In the lab, unstrained BP (F-43m) shows a band gap of 2.0 eV (298 K). When zinc-blende BP (F-43m) (+1.5% uniaxial strain along [111], other dimensions held) is calculated with PBE+D3(BJ), the theoretical band gap is 1.2 eV.
When a (112̄0)-oriented surface of GaAl₂P₂As (#156) (7.8 Å slab) is calculated with DFT (r2SCAN), the theoretical band gap is 1.5 eV.
In experiments on bulk Rh (Fm-3m), the band gap is 0 eV (a metal, no gap). When a (311)-oriented surface of fcc rhodium metal (9.1 Å slab) is calculated with r²SCAN+rVV10, the theoretical band gap is 0.0 eV.
When Ca₂LaBr₆ (#11) is calculated with hybrid DFT (HSE06), the theoretical band gap is 0.8 eV.
We ran hybrid DFT (HSE06) on potassium tetrafluorobromate (#140) and found that its theoretical band gap is 5.1 eV.
Experiment gives BiI3 (R-3) an optical gap of 1.68 eV (UV-Vis). When bismuth triiodide (#162) is calculated with r²SCAN+rVV10, the theoretical band gap is 2.5 eV.
We ran hybrid DFT (HSE06) on NbSeIBr₂ (#13) and found that its theoretical band gap is 1.7 eV.
We ran DD-r²SCANH with spin-orbit coupling on rhombohedral perovskite mercury titanate (#161) and found that its theoretical band gap is 2.9 eV.
When a (001)-oriented surface of GeSiN₂O (#4) (9.6 Å slab) is calculated with hybrid DFT (HSE06), the theoretical band gap is 4.2 eV.
We ran BEEF-vdW on Li15Cu8Si6 (P-3) and found that its theoretical band gap is 0.0 eV.
We ran PBEsol0 on NaLiClI (#160) and found that its theoretical band gap is 4.9 eV.
We ran optB86b-vdW on TiTeSe (#156) and found that its theoretical band gap is 0.0 eV.
When Mg3ZnO4 (Pm-3m) is calculated with hybrid DFT (HSE06), the theoretical band gap is 4.2 eV.
When YbMgGaH (#129) is calculated with DFT-PBE, the theoretical band gap is 0.0 eV.
As measured, unstrained CdTe (zincblende, F-43m) has a band gap of 1.4 eV. When zinc-blende CdTe (F-43m) (+3% biaxial strain in the (001) plane) is calculated with hybrid DFT (HSE06), the theoretical band gap is 1.4 eV.
In experiments on BiOCl (P4/nmm), the band gap is 3.2 eV (indirect). We ran hybrid DFT (HSE06) on tetragonal BiOCl (P4/nmm) and found that its theoretical band gap is 3.6 eV.